DFT results

We ran DFT-r2SCAN on a (001) slab of SnRh2 (Pnma, orthorhombic) (12.0 Å film) and found that its average DOS within approximately ±0.2 eV of the Fermi level is 0.858 states/eV per atom. When Pt3Ge (C2/m) is calculated with DFT-r2SCAN, the shear modulus G is 51 GPa and the Young's modulus of elasticity is 143 GPa. When Pd4Hf3Sb4 (I-42m, tetragonal) is calculated with DFT-r2SCAN, the calculated band gap is 0.7 eV. We ran r2SCAN+rVV10 on PaY2Cs3S6 (C2/m, monoclinic) and found that its S 3p orbital occupancy per atom is 4.8 and its centroid of the occupied S 3p PDOS (EF = 0) is -4.31 eV. We ran r2SCAN+rVV10 on a-Hf0.84Mg0.16O0.754N0.724 (remark: a learned potential made the glass) and found that its harmonic lattice specific heat CV at 500 K is 0.313 J g⁻¹ K⁻¹ and its harmonic lattice specific heat CV at 600 K is 0.324 J g⁻¹ K⁻¹. We ran DFT-HSE06 on MnPb5Sb2O11 (Cmcm, orthorhombic) and found that its magnitude of the largest Mn magnetic moment within atomic spheres is 4.32 μB. We ran r2SCAN with HSE06 band edges on Rb vacancy in RbOH·H2O (Cmc21) (in the growth that favours it most) (remark: further charges may be stable) and found that its charge-state 0 formation energy (EF at the VB maximum) is 1.51 eV and its charge-state -1 formation energy (EF at the VB maximum) is 3.83 eV. When koutekite (Cu5As2) is calculated with DFT-r2SCAN, the unscreened Drude plasma energy is 4.80 eV, the lowest principal unscreened plasma frequency is 4.65 eV, the first (lowest) plasmon energy is 17.37 eV, the solar absorptance αs (opaque) is 45 %, the daylight transmittance of a 10 nm film is 22 % and the hyperbolic window width is 0.00 eV. We ran DFT-r2SCAN on Ni2TmP2 (I4/mmm, tetragonal) and found that its atomic volume is 14 Å^3/atom. We ran r2SCAN+rVV10 on CuKTeSe3 (P21/m, monoclinic) and found that its interband contribution to ε2 at 0.5 eV is 0.96, its interband contribution to ε2 at 0.75 eV is 1.6, its interband contribution to ε2 at 1 eV is 4.2, its interband contribution to ε2 at 1.25 eV is 3.6, its interband contribution to ε2 at 1.5 eV is 8.3 and its interband contribution to ε2 at 2 eV is 11. We ran DFT-r2SCAN on Cu8SeS5 (F-43m, cubic) and found that its DOS at EF is 0.26 per eV per atom. When NbBaO2N (P4mm, tetragonal) is calculated with DFT-r2SCAN, the powder d_eff is 17.5 pm/V, the d_max for E(2ω) ∥ E(ω) is 21.0 pm/V and the Miller coefficient is 0.212 pm/V. We ran DFT-r2SCAN on Ga8YCa2 (Immm, orthorhombic) and found that its DOS at EF is 0.30 per eV per atom. When a neutral Cd vacancy (site 2 of 2) in Cd4HgTe5 (I-4m2) (30-atom cell) is calculated with SOGGA, the calculated largest gap near EF is 0.427 eV and the calculated energy of the lowest unoccupied state relative to the highest occupied state is 0.000 eV. In experiments on undoped Cd4HgTe5 (alloy, F-43m), the band gap is 1.05 eV (300 K, optical transmission). When MgRb4F6 (R-3c, rhombohedral) is calculated with DFT-r2SCAN, the shear modulus G is 17.2 GPa, the Young's modulus of elasticity is 43.5 GPa, the transverse contraction ratio is 0.27, the calculated density is 3.85 g/cm^3, the bulk modulus B is 30.8 GPa and the A^U is 0.36. When an As_P center in Na2Ge3P3 (C2/m, monoclinic) (site 4i at 0.25 0 0.8, in the growth that favours it most) is calculated with r2SCAN with HSE06 band edges (remark: Its formation energy is below zero at every Fermi level, so either the crystal takes up this defect in bulk, or a competing phase that would limit it isn't listed), the charge-state +1 formation energy (EF at the VB maximum) is 0.30 eV and the charge-state 0 formation energy (EF at the VB maximum) is -0.18 eV. When LaGdCu2O2S2 (P4mm) is calculated with DFT-r2SCAN, the mean Bader basin volume V_Bader of La is 18.6 Å^3, the mean Bader basin volume V_Bader of Gd is 15.4 Å^3, the mean Bader basin volume V_Bader of Cu is 12.6 Å^3, the mean Bader basin volume V_Bader of O is 12.4 Å^3 and the mean Bader basin volume V_Bader of S is 22.6 Å^3. We ran DFT-r2SCAN on YGe (Pnma, orthorhombic) and found that its Y 4d orbital occupancy per atom is 2.1, its centroid of the occupied Y 4d PDOS (EF = 0) is -2.12 eV, its Ge 4s orbital occupancy per atom is 1.3, its centroid of the occupied Ge 4s PDOS (EF = 0) is -8.83 eV, its Ge 4p orbital occupancy per atom is 2.9 and its centroid of the occupied Ge 4p PDOS (EF = 0) is -2.83 eV. When ZnCd2MgTe4 (R3m, rhombohedral) is calculated with DFT-r2SCAN, the E_form is -0.7 eV/atom. When Ru3TaTi2 (P4/mmm, tetragonal) is calculated with DFT-r2SCAN, the Fermi-level density of states g(EF) in the presence of SOC is 0.42 per eV per atom and the binding energy per atom relative to free atoms (SOC included) is 6.55 eV/atom. When AgIrTi4 (P4/mmm, tetragonal) is calculated with DFT-r2SCAN, the Fermi-level density of states g(EF) in the presence of SOC is 0.51 per eV per atom. When KLaC2O6 (C2/c, monoclinic) is calculated with DFT-r2SCAN, the average partial charge on potassium by Bader partitioning is 0.89 e, the average partial charge on lanthanum by Bader partitioning is 2.31 e, the average partial charge on carbon by Bader partitioning is 2.36 e and the average partial charge on oxygen by Bader partitioning is -1.32 e. When In4ScY3 (P4/mmm, tetragonal) is calculated with DFT-r2SCAN, the average partial charge on yttrium by Bader partitioning is 1.38 e, the average partial charge on scandium by Bader partitioning is 1.34 e and the average partial charge on indium by Bader partitioning is -1.37 e. When RuLuSr2O6 double perovskite is calculated with DFT-HSE06, the calculated direct band gap is 2.47 eV. When a Sb_Ge center in MgAg2GeO4 (I-4, tetragonal) is calculated with DFT-HSE06, the transition level ε(+1/0) measured from the VBM is 1.93 eV and the transition level ε(+1/0) measured down from the CBM is 0.05 eV. When PbPd3 (Pm-3m, cubic) is calculated with DFT-r2SCAN, the elastic constant C11 is 196 GPa, the elastic constant C12 is 121 GPa and the elastic constant C44 is 59.9 GPa. When Sn2Si7C (R3m, rhombohedral) (+1.5% biaxial strain in the (0001) plane) is calculated with MACE-MPA-0 (machine-learned potential), the lowest ω_opt(Γ) (< 0 if imaginary) is 47.28 cm-1. When the (110) surface of X2-Y2SiO5 (C2/c) (ending in SiO2 over O) is calculated with DFT-r2SCAN, the outward shift δz of outer Si atoms with respect to mid-slab is -0.27 Å. We ran DFT-PBEsol on Ge3Se2Te (P21/m, monoclinic) (remark: doubtful: the cell's symmetry or starting geometry may have kept it from a lower structure; without LO-TO splitting) and found that its top zone-centre optical mode is 180 cm-1. When Cu4Zr3SiGe (P-6, hexagonal) is calculated with AM05 (remark: doubtful: it includes the strain energy of another functional's geometry), the E_form is -0.6 eV/atom. When InNi3 (P63/mmc, hexagonal) (+1.5% biaxial strain in the (11-20) plane) is calculated with DFT-r2SCAN, the atomic volume is 13 Å^3/atom. When In2SrF6 (C2/c, monoclinic) is calculated with DFT-r2SCAN, the mean Bader basin volume V_Bader of Sr is 16.4 Å^3, the mean Bader basin volume V_Bader of In is 19.7 Å^3 and the mean Bader basin volume V_Bader of F is 16.5 Å^3.